Task: estimate the DFT (r2SCAN) result for orthorhombic Co3Ir in Pmmn, #59.
Answer: colour CIELAB (L*) 85, colour CIELAB (a*) -1, colour CIELAB (b*) -1 and colour CIELAB (C*) 1

Task: estimate the DFT (r2SCAN) result for tetragonal Ru5AlSi4 in P4/mmm, #123.
Answer: reflectance (450 nm) 40 %, reflectance (550 nm) 38 %, reflectance (633 nm) 34 % and reflectance (650 nm) 33 %

Q: What does r2SCAN+SOC give for Hf5Al4 in P63/mcm?
A: The energy of formation is -0.37 eV/atom.

Q: What does DFT (r2SCAN) give for rhombohedral Ca2BiHfO6 in R3, #146?
A: The bulk modulus is 133 GPa.

Q: What does DFT (r2SCAN) give for hexagonal HfTi3Al3 in P63/m, #176?
A: The permittivity at 633 nm (ε1) is 2.3 and the permittivity at 633 nm (ε2) is 24.

Task: estimate the r2SCAN with spin–orbit coupling result for tetragonal Nb2NiRuSn2 in I-42d, #122 (remark: The undoped crystal's own electrons and holes change the coefficient by 10 μV/K or more up to 10¹⁹ per cm³ at 600 K and up to 10²⁰ at 900 K, and the second set's often at heavier doping and lower temperature too. Those values, of which some even have their sign reversed, hang on the gap, and on giving electrons and holes the same relaxation time. HSE06 gives these bands a gap of 0.58 eV).
Answer: undoped conductivity over relaxation time (300 K) 0.0015 ×10¹⁸ per Ω m s, undoped conductivity over relaxation time (600 K) 0.14 ×10¹⁸ per Ω m s and undoped conductivity over relaxation time (900 K) 0.86 ×10¹⁸ per Ω m s

Task: estimate the DFT-PBEsol result for NaGaSe2 in I-42d.
Answer: hole mass (harmonic mean over directions) 0.451 m_e, elastic constant C11 63.40 GPa, elastic constant C12 25.10 GPa, elastic constant C13 25.82 GPa and elastic constant C33 24.23 GPa

Q: What does r2SCAN+rVV10 give for BaSnAsO in P63mc?
A: The unscreened plasma energy of free electrons is 3.99 eV, the least unscreened plasma energy over polarisations is 1.05 eV, the lowest plasmon is 1.45 eV, the interband onset is 1.74 eV, the width of clear window above plasmon is 0.29 eV and the sunlight absorbed by an opaque piece is 61 %.

Task: estimate the HSE06 with spin–orbit coupling result for conduction-band electrons in monoclinic ZnAl4O7 in C2/c, #15.
Answer: highest power factor over relaxation time (300 K) 2.7 ×10¹⁰ W/(m K² s), highest power factor over relaxation time (600 K) 7.4 ×10¹⁰ W/(m K² s) and highest power factor over relaxation time (900 K) 14 ×10¹⁰ W/(m K² s)

Q: What does r2SCAN+rVV10 and r2SCAN give for tetragonal ZnIn2Te4 in I-4, #82?
A: The electron Frohlich coupling is 0.277, the electron polaron binding is 5.7 meV, the electron polaron mass is 0.14 m_e, the hole Frohlich coupling is 0.492, the hole polaron binding is 10 meV and the hole polaron mass is 0.43 m_e.

Task: estimate the hybrid DFT (HSE06) result for orthorhombic Ba4MgSi2N6 in Fddd, #70.
Answer: lattice thermal conductivity along a at 300 K by the Boltzmann equation in HSE06 5.01 W/(m K), lattice thermal conductivity along b at 300 K by the Boltzmann equation in HSE06 1.26 W/(m K), lattice thermal conductivity along c at 300 K by the Boltzmann equation in HSE06 1.80 W/(m K), free path beyond which half of the heat is carried at 300 K by the Boltzmann equation in HSE06 5.9 nm, mean lattice thermal conductivity with one isotope of each element at 300 K by the Boltzmann equation in HSE06 2.77 W/(m K) and share of the heat-carrying phonons' scattering that is by four-phonon collisions at 300 K by the Boltzmann equation in HSE06 13.4 %

Task: estimate the HSE06+D3 result for beta-InSe in P63/mmc (+2.4% shear strain between [1-100] and [11-20]).
Answer: computed band gap 1.27 eV
In experiments on unstrained InSe (P63/mmc), the band gap is 1.34 eV (single crystal, 17 K, optical absorption edge).

Task: estimate the r2SCAN+rVV10 result for orthorhombic C10H8N6Se2Zn in Cmce, #64.
Answer: volume 12.0 Å³/atom

Task: estimate the WC result for Ti3SnC in Pm-3m.
Answer: density of states within about 0.2 eV of the Fermi level 1.166 states/eV per atom

Task: estimate the DFT (r2SCAN) result for tetragonal Tl2BaTa2O7 in I4/mmm, #139.
Answer: volume 15.5 Å³/atom

Q: What does DFT (r2SCAN) give for CaCrOTe2 in C2/m?
A: The log moment slope with log volume is 0.77 and the hydrostatic bulk modulus is 56.5 GPa.

Q: What does DFT (r2SCAN) give for tetragonal Y4Pd3Al16 in P4/mmm, #123?
A: The energy of formation is -0.60 eV/atom.

Q: What does DFT (r2SCAN) give for Ti7MoN8 in Fm-3m?
A: The mean Bader basin volume (Ti) is 7.6 Å³, the mean Bader basin volume (Mo) is 11.5 Å³ and the mean Bader basin volume (N) is 11.0 Å³.

Q: What does DFT (r2SCAN) give for Sc2NiCu6 in C2/m?
A: The absorption of a small sphere in water (400 to 700 nm) is 16 μm²/μm³ and the absorption of a small sphere in water (700 to 1350 nm) is 5.6 μm²/μm³.

Q: What does r2SCAN+rVV10 give for tetragonal La10Al5Br4 in I4/mcm, #140?
A: The plasma frequency is 1.32 eV, the rms Fermi velocity is 2.02 ×10⁵ m/s, the resistivity times mean free path is 61.8 ×10⁻¹⁶ Ω m², the lowest plasma frequency is 0.95 eV, the highest plasma frequency is 1.48 eV and the resistivity times mean free path along best axis is 50.8 ×10⁻¹⁶ Ω m².

Task: estimate the a learned potential result for amorphous SiAlScON (27 at.% Si, 9.8 at.% Al, 2.3 at.% Sc, 38.4 at.% O and 22.5 at.% N).
Answer: density 2.775 g/cm³, number density 81.268 atoms/nm³ and mean coordination of the cations 4.148

Q: What does vdW-DF3-opt1 give for cubic Ca2CuGa in Fm-3m, #225?
A: The volume is 22.2 Å³/atom.

Task: estimate the DFT-PBEsol result for wurtzite GaP in P63mc, #186 (+0.75% biaxial strain in the (10-10) plane).
Answer: lowest optical phonon at the zone centre (negative if imaginary) 75.71 cm⁻¹

Task: estimate the HSE06 with spin–orbit coupling result for TaS3 in P21/m.
Answer: undoped Seebeck coefficient (300 K) -145 μV/K, undoped Seebeck coefficient (600 K) -87 μV/K and undoped Seebeck coefficient (900 K) -70 μV/K